DFT results

[PBEsol] tetragonal ordered Hf₀.₅Ti₀.₅C [I4₁/amd]: atomic volume = 11 Å³ per atom
[r²SCAN] gamma′-AlCo₃: net magnetic moment μ = 1.1 μ_B/atom
[r2SCAN+rVV10] monoclinic IrSb₂ (iridium antimonide) [P2₁/c]: ρ = 10.90 g/cm^3, energy relative to the most stable decomposition products = -87 meV/atom, cohesive energy (E_coh) = 4.83 eV atom⁻¹ [measured: density 10.98 g/cm³ (300 K)]
[r²SCAN] cubic PbRhO₃ (lead rhodium oxide) [Fd3̄m], spin-restricted: calculated energy band gap = 0.0 eV
[PBE] monoclinic MgO₆Si₂Sr [C2/c]: ρ = 3.67 g/cm^3, energy relative to the most stable decomposition products = 8 meV/atom, cohesive energy (E_coh) = 6.00 eV atom⁻¹
[GFN1-xTB (tight binding)] hcp Ru [P63/mmc]: lowest optical phonon frequency at Γ (imaginary shown as negative) = 157.2 1/cm
[PBEsol] trigonal ordered Sn₀.₂₅Si₀.₇₅ [P3m1]: atomic volume = 23 Å³ per atom
[PBEsol] tetragonal GeSi₅ [I4̄m2]: heat of formation = 0.0 eV atom⁻¹
[PET-OMAD-S (machine-learned potential)] β-brass (CuZn) [Pm-3m]: GH = 31.09 GPa, Hill Young's modulus EH = 86.01 GPa, elastic stiffness coefficient c11 = 125.8 GPa, elastic stiffness coefficient c12 = 120.9 GPa, elastic stiffness coefficient c44 = 92.28 GPa, polycrystalline Poisson's ratio ν (Hill average) = 0.383 [measured: shear modulus 36.9 GPa (298 K, Hill average of single-crystal elastic constants, ultrasonic), C11 129.1 GPa (single crystal), C12 109.7 GPa (bcc, single crystal, ordered), C44 82 GPa (B2, single crystal, 298 K), Poisson's ratio 0.356 (298 K, adiabatic, Hill average of single-crystal elastic constants, ultrasonic); CuZn (bcc): Young's modulus 98.067 GPa (polycrystal)]
[HSE06] monoclinic BiHgIO₂ [P2₁/m]: calculated energy band gap = 2.6 eV
[PBEsol] tetragonal Ru-Ag compound Ru₃Ag [P4/mmm]: D(E) averaged from about 0.2 eV below to about 0.2 eV above EF = 1.267 states/eV per atom, average Fermi velocity = 3.703 10⁵ m/s, GH = 116.2 GPa, Hill Young's modulus EH = 301.6 GPa, elastic stiffness coefficient c11 = 455.5 GPa, elastic stiffness coefficient c12 = 127.6 GPa
[the RPA on formation and cohesion (on PBEsol's orbitals)] tetragonal LiCu₃Si (lithium copper silicide) [P4/nmm]: cohesive energy E_coh from ACFDT-RPA = 3.24 eV atom⁻¹, random-phase-approximation (RPA) formation energy = -0.15 eV atom⁻¹
[PBE] trigonal Ba₂O₆Xe [P3̄m1]: ρ = 5.95 g/cm^3, energy relative to the most stable decomposition products = 277 meV/atom, cohesive energy (E_coh) = 3.48 eV atom⁻¹
[rev-vdW-DF2] tetragonal ordered SrBiI₀.₅Cl₀.₅ [P4/nmm]: net magnetic moment μ = 0.0 μ_B/atom
[PBEsol] orthorhombic CaLu₂O₄ (calcium lutetium oxide) [Cmcm]: atomic volume = 13 Å³ per atom [measured: CaLu2O4 (Pnma): volume 13.29 Å³/atom (diffraction)]
[r2SCAN+D4] tetragonal Li₂CdO₂ (lithium cadmium oxide) [P4̄m2]: ρ = 4.79 g/cm^3, energy relative to the most stable decomposition products = 66 meV/atom
[HSE06] Sb7AsO12 [R3m]: calculated energy band gap = 4.3 eV
[PBE0] monoclinic CsF₇Sb₂ [C2]: atomic volume = 22 Å³ per atom [measured: CsF7Sb2 (C2/c): volume 18.57 Å³/atom (diffraction)]
[LDA] tetragonal ordered Hf₀.₅Ti₀.₅Si [P4/mmm]: calculated energy band gap = 0.0 eV
[r²SCAN] monoclinic LaCuO₂ (lanthanum copper oxide) [C2/m]: unit-cell edge length a = 6.661 Å, b lattice parameter = 3.845 Å, lattice constant c = 6.068 Å, ρ = 5.383 g/cm^3, ⟨dNN⟩ = 1.964 Å, La–neighbour distance averaged over the 6 closest atoms = 2.443 Å
[r²SCAN] monoclinic C₅Nb₆: calculated energy band gap = 0.0 eV [measured: C5Nb6 (phase not stated): band gap 0 eV (a metal, no gap)]
[r²SCAN] NpGa2 [P4332]: ρ = 9.15 g/cm^3, energy relative to the most stable decomposition products = 200 meV/atom, cohesive energy (E_coh) = 3.70 eV atom⁻¹, DOS at EF = 0.51 per eV per atom
[r²SCAN] c-boron nitride: CBM effective mass = 0.38 m_e
[HSE06] hexagonal ordered Ge₀.₇₅Si₀.₂₅ [P6₃mc]: calculated minimum direct energy gap = 0.897 eV
[PET-OMat-S (machine-learned potential)] tetragonal Ir-Cu-Al compound IrCuAl₂ [P4/mmm]: lowest optical phonon frequency at Γ (imaginary shown as negative) = 111.8 1/cm
[PBEsol] AuCu3-type Pt₃Y (remark: without LO-TO splitting): highest Γ-point phonon frequency = 203 1/cm
[r2SCAN+rVV10] monoclinic ordered CsI₁.₅Br₀.₅ [C2/m]: εs = 8
[PBEsol] rhombohedral barium carbodiimide [R3̄m]: heat of formation = -0.8 eV atom⁻¹ [measured: BaCN2 (phase not stated): formation enthalpy -63.6 kcal/mol, or -0.689 eV/atom (298 K)]
[r²SCAN] rhombohedral rubidium calcium trichloride [R3̄c]: net magnetic moment μ = 0.0 μ_B/atom
[VASP (PBE)] Hg in Al18Ga18N36: energy of the defect level above the VB edge = 0.6697 eV, hole capture barrier = 0.505 eV, radiative capture coefficient Cn = 1.02 10⁻¹³ cm³/s
[PBEsol] rhombohedral InAlS₃ (indium aluminum sulfide) [R3c]: εs = 18
[PBEsol] B2 RhAl [Pm-3m], -1.5% uniaxial strain along [111], other dimensions held: resistivity ρ at 300 K = 4 μΩ cm